First-principles data

## Mg3PdGa12 (P4/mmm)
DFT-r2SCAN results
electrons per atom (filled shells, Pd 4d): 9.3
band centre from the Fermi level (filled shells, Pd 4d): -3.42 eV
electrons per atom (filled shells, Ga 4s): 1.3
band centre from the Fermi level (filled shells, Ga 4s): -5.73 eV
electrons per atom (filled shells, Ga 4p): 2.1
band centre from the Fermi level (filled shells, Ga 4p): -4.11 eV

## CaIr3Ga4 (#123)
DFT-r2SCAN results
electrons per atom (filled shells, Ir 5d): 8.2
band centre from the Fermi level (filled shells, Ir 5d): -2.89 eV
electrons per atom (filled shells, Ga 4s): 1.1
band centre from the Fermi level (filled shells, Ga 4s): -6.99 eV
electrons per atom (filled shells, Ga 4p): 2.1
band centre from the Fermi level (filled shells, Ga 4p): -3.98 eV

## CaNiGe2Si (#107)
DFT-r2SCAN results
quadrupole coupling size (Ni): 7.46 MHz
highest NQR line (Ni): 3.73 MHz
field gradient Vzz (Ge): 11.8 ×10²¹ V/m²
field gradient's asymmetry (Ge): 0.21
quadrupole coupling size (Ge): 55.9 MHz
highest NQR line (Ge): 9.28 MHz

## Ce2NiN2 (#139)
DFT-r2SCAN results
field gradient Vzz (Ni): -4.98 ×10²¹ V/m²
field gradient's asymmetry (Ni): 0.00
quadrupole coupling size (Ni): 19.5 MHz
highest NQR line (Ni): 9.76 MHz
field gradient Vzz (N): 1.03 ×10²¹ V/m²
field gradient's asymmetry (N): 0.00

## (010) Na2PtSe2 surface (#36), terminated by Se over Na, from the bulk band edges
DFT-HSE06 results
surface ionization energy: 4.80 eV

## HgCrF5 (C2/c)
r2SCAN+U results
net moment: 0.00 μB per atom

## Ta3NiB7 (#63)
DFT-r2SCAN results
states at the Fermi level per eV per atom of its element (Ta 5d): 0.52
states at the Fermi level per eV per atom of its element (Ni 3d): 0.64
states at the Fermi level per eV per atom of its element (B 2p): 0.13

## LiPuO2(AsO4) (#2)
DFT-r2SCAN results
other spins edge below the valence band top: 0.49 eV
other spins edge above the conduction band bottom: 0.33 eV

## PdNb3S6 (#182)
PBEsol+DMFT at 600 K with a fixed double counting, paramagnetic results
paramagnet's gap by DMFT: 0.0 eV
mass enhancement by DMFT: 1.18
electronic heat capacity coefficient γ by DMFT, per formula unit: 24.2 mJ/(mol K²)
instantaneous local moment by DMFT: 1.676 μB
lasting local moment by DMFT: 0.20 μB

## K2NaFeO3 (Cmme)
AM05 results
largest spin moment on one atom: 3.534 μB

## wurtzite AlAs (#186)
G0W0 from r2SCAN (with r2SCAN's spin-orbit coupling added) results
calculated least direct gap by G0W0 with spin-orbit coupling: 2.84 eV
calculated excess of the least direct gap over the band gap by G0W0 with spin-orbit coupling: 0.17 eV

## BaCdAsF (#129)
r2SCAN+rVV10 results
energy of formation: -2.12 eV per atom

## Rb3VO(CO3)(O2)2 (Cm)
DFT-r2SCAN results
electron Frohlich coupling: 15.0
hole Frohlich coupling: 24.3
mean longitudinal polar phonon: 27 meV

## Ba3La2Sb4 (#14)
DFT-r2SCAN results
density: 5.66 g/cm³
energy above competing phases: 37 meV/atom
cohesive energy: 4.07 eV/atom

## KSnAs (#186)
DFT-r2SCAN results
remark: signs depend on the cell's orientation
second-harmonic coefficient (d33): -70.4 pm/V
second-harmonic coefficient (d31): -3.05 pm/V

## RhInBi (#216)
DFT-r2SCAN results
interband ε2 (3 eV): 7.5
interband ε2 (5 eV): 12

## amorphous Si0.6Sr0.26Al0.14O0.65N0.68
DFT-r2SCAN results
remark: a learned potential made the glass
static dielectric constant: 10.179

## Zr3Si3N8 (#166)
DFT-HSE06 results
lowest optical phonon at the zone centre (negative if imaginary): 141.6 cm⁻¹

## CaAg10Al2 (#69)
DFT-r2SCAN results
quadrupole coupling size (Al): 3.03 MHz
highest NQR line (Al): 0.898 MHz

## RhPd3Ge4 (#6), neutral Pd self-interstitial, 32-atom cell, μi = μi(pure element)
SevenNet-l3i5 (machine-learned potential) results
defect formation energy: 0.49 eV

## Ca2IrCuGa (Imm2)
DFT-r2SCAN results
absorption of a small sphere in water (400 to 700 nm): 21 μm²/μm³
absorption of a small sphere in water (700 to 1350 nm): 7.8 μm²/μm³

## Li3NdTb2Se6 (#12)
DFT-r2SCAN results
electron mass (along b): 0.42 m_e
electron mass (along a): 0.42 m_e
electron mass (normal to the ab plane): 0.52 m_e

## ordered CdTe0.5Se0.5 (#115)
DFT-r2SCAN results
Frohlich binding (hole): 17 meV
Frohlich binding (electron): 7 meV

## LaRu2B2 (Fddd)
DFT-r2SCAN results
plasma energy (a): 2.1 eV
plasma energy (b): 3.0 eV
plasma energy (c): 3.1 eV

## Cs2S2O3·H2O (#12)
DFT-r2SCAN results
field gradient Vzz (H): 3.69 ×10²¹ V/m²
field gradient's asymmetry (H): 0.14
quadrupole coupling size (H): 0.255 MHz
highest NQR line (H): 0.200 MHz

## Mg2ZrRh4Sn (#123)
DFT-r2SCAN results
reflectance (450 nm): 49 %
reflectance (550 nm): 52 %
reflectance (633 nm): 52 %
reflectance (650 nm): 53 %

## YCu9In2 (R-3m)
DFT-r2SCAN results
states at the Fermi level: 0.40 per eV per atom

## Yb (Fm-3m)
r2SCANh results
volume: 37.8 Å³ per atom
observed: Yb (P63/mmc): volume = 41.63 Å³/atom (diffraction)

## ordered Zn4As2.5P0.5 (#216)
DFT-r2SCAN results
mean Bader basin volume (Zn): 15.8 Å³
mean Bader basin volume (As): 25.8 Å³
mean Bader basin volume (P): 27.9 Å³

## GaGePo (R-3m)
r2SCAN+rVV10 results
volume: 29.1 Å³ per atom

## RaCaScSbO6 (#216)
DFT-PBEsol results
remark: doubtful
hole mass (harmonic mean over directions): 1.206 m_e

## Nb3Co5 (Cmmm)
r2SCAN + SOC results
spin magnetisation: 0.52 T